crystal, space group, system, method, remark, result, expt.
titanium lead carbide Ti2PbC, P63/mmc, -, "a learned potential, quasi-harmonic to first order, on a structure that the potential relaxed and DFT didn't", -, MLIP-predicted c-axis CTE at 300 K 9.4 ppm/°C, -
TaNb2AsO10, P-4, -, DFT (PBEsol), -, conduction-band effective mass 0.60 m_e, -
PbI2, C2, -, DFT (PBE), -, theoretical minimum direct energy gap 1.27 eV, "PbI2 (hexagonal, P-3m1): band gap = 2.3 eV (300 K, direct)"
CsCl-type AgCd, -, -, DFT (LDA), -, V/N 17 Å³ per atom, volume = 18.46 Å³/atom (diffraction)
"Si: silicon with 1 C, 1 P and 1 H added, and 1 Si removed, in charge state +2, structure 7d9f0c", -, -, PBEsol, -, relative energy (starting structure = 0) -2.40 eV, -
HfAl2, I4/mmm, -, DFT (PBEsol), -, in-plane ρ_0 × λ (⊥ c) 11.36 10⁻¹⁶ Ω m²; ρ_0λ along c 17.61 10⁻¹⁶ Ω m², -
sodium hydrogen sulfide, R3m, -, HSE06+D3, -, net spin moment 0.0 μB/atom, -
NdSBr, P21/c, -, DFT (r2SCAN), 4f moments left out, net spin moment 0.0 μB/atom, -
fluorite-type cobalt disilicide, Fm-3m, -, MACE-MPA-0 (machine-learned potential), -, V/N 13 Å³ per atom, volume = 12.87 Å³/atom (diffraction)
strontium manganese chromium oxide Sr2MnCrO6, P4/mmm, -, r2SCAN+U, -, V/N 11 Å³ per atom, -
t-barium tetrafluorostannate, -, "Bi_Sn, 1 in 4", PBE+D3(BJ), -, substitution energy 2.3 eV, -
Hf4C3N, Pm-3m, -, PET-OMAD-S (machine-learned potential), -, transverse sound velocity v_t of the polycrystalline aggregate 3.610 km/s; θ_D from the mean sound velocity 518.8 K, -
NiSe, P63/mmc, on the lattice of NiS, DFT (r2SCAN), -, bulk elastic modulus 236 GPa, -
barium beryllium nitride Ba2BeN2, I4/mmm, -, HSE06@PBE, -, theoretical E_gap 1.7 eV, -
TiSi2C3, P63mc, -, TPSS, -, ΔE_f -0.2 eV/atom, -
H in W with 20 ppm Ru at 300 °C, -, -, PBE with harmonic transition-state theory and trapping, -, log10 of the apparent diffusion coefficient in m²/s -8.451; log10 of the permeation coefficient in mol/(m·s·√Pa) -17.51, -